Simulation summary

crystal & space group & system & theory & remark & result & expt. \\
\hline
ZnCuBa$_2$ & P6$_3$/mmc & - & r2SCAN+rVV10 & - & energy of exfoliation 33.0 meV Å⁻²; exfoliation energy per atom 146 meV per atom; monolayer DOS at E$_F$ 0.92 per eV per atom; monolayer WF 2.72 eV; layer thickness between outermost atomic planes 4.10 Å & - \\
WC-type TaAs & - & - & r2SCAN & - & bare Drude plasma energy 1.92 eV; smallest eigenvalue of the unscreened plasma frequency tensor 1.68 eV; lowest bulk plasmon energy 21.10 eV; solar absorptivity of the opaque material 51 %; visible light transmission (VLT) through a 10 nm film 21 %; hyperbolic window width 0.00 eV & - \\
LaYAl4 & F-43m & - & r2SCAN & - & R(450 nm) 57 %; R(550 nm) 63 %; R(633 nm) 62 %; R(650 nm) 63 % & - \\
BeS & R3m & - & r2SCAN & - & mean Bader atomic volume of beryllium 2.0 Å³; mean Bader atomic volume of sulfur 26.9 Å³ & - \\
VRb$_4$Se$_4$ & P4$_2$/nmc & - & HSE06 & - & calculated E$_g$ (direct) 1.91 eV & - \\
stannite SnHgCu$_2$Se$_4$ & I$\bar{4}$2m & strained +1.5% in shear between [001] and [110] & PET-MAD-S 1.6+D3(BJ) (machine-learned potential) & - & lowest Γ-point phonon frequency excluding acoustic modes (imaginary reported as negative) 34.59 cm^-1 & - \\
Ir$_6$CrTi & P4/mmm & - & rMS-RPBEl & - & heat of formation -0.47 eV atom⁻¹ & - \\
GaAg$_2$BSe$_4$ & I$\bar{4}$ & electrons in the conduction band & r2SCAN with spin–orbit coupling & - & S at carrier concentration 1e+18 cm⁻³ and T = 900 K -385 μV/K; S at carrier concentration 1e+19 cm⁻³ and T = 900 K -199 μV/K; S at carrier concentration 1e+20 cm⁻³ and T = 900 K -76 μV/K & - \\
Cu$_3$AsS$_4$ & P$\bar{4}$3m & uniaxially strained by +2% along [110] & HSE06 & - & mean atomic volume 18.6 Å3/atom & unstrained Cu3AsS4 (Pmn21): volume = 18.27 Å³/atom (diffraction) \\
MgCaP$_2$O$_7$ & P$\bar{1}$ & substitutional vanadium on the Mg site & HSE06 & further charges may be stable & (+2/+1) double donor level above the valence band 1.00 eV; (+2/+1) double donor level below the conduction band 6.22 eV; (+1/0) donor level above the valence band 3.25 eV; (+1/0) donor level below the conduction band 3.97 eV; (0/-3) transition level above the valence band 6.46 eV; (0/-3) transition level below the conduction band 0.75 eV & - \\
Ni$_3$SnP$_4$O$_{16}$ & Pm & - & r2SCAN+U & - & density of electronic states at ε$_F$ 0.080 per eV per atom & - \\
Sb$_3$Te$_2$S & P$\bar{3}$m1 & - & r2SCAN+rVV10 & - & imaginary part of the interband dielectric function at 3 eV 25; imaginary part of the interband dielectric function at 5 eV 3.7 & - \\
Ba$_5$P$_9$ & Fdd2 & - & r2SCAN+rVV10 & - & per-axis rms displacement of Ba atoms from equilibrium at 298 K 0.120 Å; per-axis rms displacement of P atoms from equilibrium at 298 K 0.128 Å & - \\
MgS & F-43m & - & HSE06 & - & calculated bandgap 4.52 eV & - \\
ordered InP$_{0.8}$Sb$_{0.2}$ & R3m & - & GAM & - & mean atomic volume 28.5 Å3/atom & - \\
Zn$_8$AgMg$_3$ & R3m & - & r2SCAN & - & nearest-neighbour spacing d(Zn–Zn) 2.55 Å; shortest Mg–Zn bond length 2.95 Å; shortest Ag–Zn bond length 2.98 Å & - \\